First-principles data

Formula & Symmetry & experiment & Theory & Result \\
\hline
Al2Si2O5(OH)4 & P1 & refractive index = 1.563 (kaolinite, at 589 nm), size of the birefringence = 0.005 (kaolinite, at 589 nm) & HSE & optical dielectric constant 2.43; optical index n 1.56; n_max − n_min 0.012; electronic zero-frequency reflectivity R(0) 0.048; high-frequency polarizability α∞ 12.5 Å³ per formula unit \\
K3Ti2Br9 & P21 & - & HSE & optical dielectric constant 3.31; optical index n 1.82; n_max − n_min 0.046; electronic zero-frequency reflectivity R(0) 0.085; high-frequency polarizability α∞ 44.9 Å³ per formula unit \\
WOCl4 & I4 & - & HSE & optical dielectric constant 3.87; optical index n 1.97; n_max − n_min 0.104; electronic zero-frequency reflectivity R(0) 0.106; high-frequency polarizability α∞ 16.2 Å³ per formula unit \\
Ba2Mg2MnF10 & C2/m & - & r²SCAN+U and HSE06 & optical dielectric constant 2.23; optical index n 1.49; n_max − n_min 0.010; electronic zero-frequency reflectivity R(0) 0.039; high-frequency polarizability α∞ 14.3 Å³ per formula unit; ωLO,max 570 cm⁻¹ \\
MoSnCrO6 & P4_2nm & - & r²SCAN+U and HSE06 & optical dielectric constant 5.53; ionic dielectric constant ε_ion 13.6; optical index n 2.35; n_max − n_min 0.145; electronic zero-frequency reflectivity R(0) 0.162; high-frequency polarizability α∞ 14.3 Å³ per formula unit \\
SrGe2O5 & P-1 & - & HSE & optical dielectric constant 3.44; optical index n 1.86; n_max − n_min 0.051; electronic zero-frequency reflectivity R(0) 0.090; high-frequency polarizability α∞ 10.3 Å³ per formula unit \\
MnBaO3 & P6_3mc & - & LDA & optical dielectric constant 6.84 \\
kilchoanite (Ca3Si2O7) & - & refractive index = 1.65 (kilchoanite, at 589 nm, greatest principal value); Ca3Si2O7 (rankinite, P21/c): size of the birefringence = 0.009 (single crystal, at 589 nm) & r²SCAN & optical dielectric constant 2.81; ionic dielectric constant ε_ion 5.62; optical index n 1.68; n_max − n_min 0.004; electronic zero-frequency reflectivity R(0) 0.064; high-frequency polarizability α∞ 14.3 Å³ per formula unit \\
MgFeP4O12 & C2/c & - & r²SCAN+U and HSE06 & optical dielectric constant 2.54; ionic dielectric constant ε_ion 3.05; optical index n 1.59; n_max − n_min 0.018; electronic zero-frequency reflectivity R(0) 0.052; high-frequency polarizability α∞ 17.5 Å³ per formula unit \\
post-perovskite Fe2O3 & Cmcm & Fe2O3 (R-3c): electronic permittivity = 6.7 (single crystal, along c, infrared reflectivity), refractive index = 3.01 (at 589 nm, 298 K); Fe2O3 (haematite, R-3c): size of the birefringence = 0.28 (at 589 nm) & HSE & optical dielectric constant 7.10; optical index n 2.67; n_max − n_min 0.277; electronic zero-frequency reflectivity R(0) 0.206; high-frequency polarizability α∞ 7.65 Å³ per formula unit \\
α-hexacelsian (Al2BaSi2O8) & - & Al2BaSi2O8 (celsian, C2/c): refractive index = 1.59 (at 589 nm, single value for birefringent crystal), size of the birefringence = 0.01 (at 589 nm) & HSE & optical dielectric constant 2.43; optical index n 1.56; n_max − n_min 0.006; electronic zero-frequency reflectivity R(0) 0.048; high-frequency polarizability α∞ 14.7 Å³ per formula unit \\
NASICON-type CuTi2P3O12 & - & - & HSE & optical dielectric constant 3.65; optical index n 1.91; n_max − n_min 0.129; electronic zero-frequency reflectivity R(0) 0.098; high-frequency polarizability α∞ 24.8 Å³ per formula unit \\
MoGa2O6 & P4_2/mnm & - & r²SCAN & optical dielectric constant 5.99; ionic dielectric constant ε_ion 42.5; optical index n 2.45; n_max − n_min 0.161; electronic zero-frequency reflectivity R(0) 0.176; high-frequency polarizability α∞ 13.8 Å³ per formula unit \\
NiSrTeO6 & P312 & - & HSE & optical dielectric constant 4.28; optical index n 2.07; n_max − n_min 0.442; electronic zero-frequency reflectivity R(0) 0.121; high-frequency polarizability α∞ 14.8 Å³ per formula unit \\
Cs2CdSe2O6 & R-3m & - & HSE & optical dielectric constant 3.05; optical index n 1.75; n_max − n_min 0.128; electronic zero-frequency reflectivity R(0) 0.074; high-frequency polarizability α∞ 20.0 Å³ per formula unit \\
Sr2CaB2O6 & C2/m & - & r²SCAN & optical dielectric constant 3.04; ionic dielectric constant ε_ion 8.47; optical index n 1.74; n_max − n_min 0.083; electronic zero-frequency reflectivity R(0) 0.073; high-frequency polarizability α∞ 13.3 Å³ per formula unit \\
Zr2La2O5Se2 & I4/mmm & - & r²SCAN & optical dielectric constant 5.37; ionic dielectric constant ε_ion 12.3; optical index n 2.32; n_max − n_min 0.093; electronic zero-frequency reflectivity R(0) 0.158; high-frequency polarizability α∞ 29.3 Å³ per formula unit \\